First-principles data

antifluorite Na2Se (+1% biaxial strain parallel to (111), zero out-of-plane strain) was studied in PBE0@PBE, where its calculated bandgap energy equals 3.57 eV.
Li5TmOs2Al2 (R-3m, no. 166) was studied in DFT-PBE (remark: 4f levels left out), where its calculated bandgap energy equals 0.00 eV.
TaMoTe4 (Pm, no. 6) was studied in r2SCAN+rVV10, where its atomic volume equals 26.1 Å³ per atom.
ScAlCO (R-3m, no. 166) was studied in r2SCAN+rVV10, where its atomic volume equals 11.6 Å³ per atom. As measured, it has a volume of 11.55 Å³/atom (293 K, diffraction).
Eu3Rh8B6 (Fmmm, no. 69) was studied in DFT-PBEsol, where its ΔE(f → empty bands) in the Hubbard-I limit equals 0.2 eV.
Within an independent-particle absorption spectrum (r2SCAN+rVV10, shifted to HSE06's gap), Ta2SeI6 (P-1, no. 2) (gap: HSE06, wavelength: 589, thickness: 500) is found to have a calculated blueshift of the optical absorption onset from the electronic band gap of 0.16 eV, a spread in the absorption edge across light polarizations of 0.13 eV, an optical absorption coefficient α at 589 nm of 11.64 per μm, a photovoltaic efficiency limit for an absorber thickness of 500 nm of 27.6 %, an index of refraction at 589 nm of 3.16 and a refractive-index anisotropy at 589 nm of 0.692.
Within DFT-PBEsol, Al3P2Sb (I-4m2, no. 119) (+1.6% equibiaxial strain in (001)) is found to have an atomic volume of 23.4 Å³ per atom.
Zr3InC (Pm-3m, no. 221) was studied in DFT-r2SCAN, where its integrated solar absorptance A_sol of an optically flat surface equals 50 %, its plasmonic quality factor −ε1/ε2 at 633 nm equals 0.00, its spectral reflectance at 633 nm equals 46 %, its visible light transmittance of a film 10 nm thick equals 20 %, its absolute reflectance anisotropy between polarizations at 633 nm equals 0 points and its average interband ε2 from 800 to 2500 nm equals 17.7.
Within r2SCAN+rVV10, Hg2AuTe2Cl (C2) is found to have an atomic volume of 33.7 Å³ per atom.
Within DFT-r2SCAN, MgCu2 (Fd-3m, no. 227) is found to have a calculated density of 5.97 g/cm^3, a cohesion energy of 3.29 eV per atom and an electronic DOS g(EF) of 0.39 per eV per atom. In the lab, it shows a density of 5.7924 g/cm³ (single crystal, 200 K).
Within PET-OMAD-S (machine-learned potential), InGaZnO4 (R3m, no. 160) (-4.5% axial strain along [0001] at fixed cross-section) is found to have a ΔE vs. the undeformed cell of 19.84 meV/atom and a σ_uniaxial (tensile > 0) of -12.49 GPa.
Within DFT-PBEsol, NbTaN2 (P-3m1) (remark: without LO-TO splitting) is found to have a highest-frequency Γ mode without LO–TO splitting of 556 cm-1.
Within r2SCANh, Pb2TiSnO6 (P4mm, no. 99) is found to have an atomic volume of 13.1 Å³ per atom.
Within HSEsol, Al2Ge2O5 (P-3m1) is found to have a calculated bandgap energy of 0.53 eV.
Within DFT-PBEsol, Li13Sb3Te2 (C2/m) is found to have a calculated density of 3.48 g/cm^3.
CeRuSi (P4/nmm, no. 129) was studied in DFT-r2SCAN, where its calculated density equals 7.31 g/cm^3, its energy above the lowest-energy combination of other phases equals 9 meV/atom, its cohesion energy equals 5.81 eV per atom and its electronic DOS g(EF) equals 1.00 per eV per atom.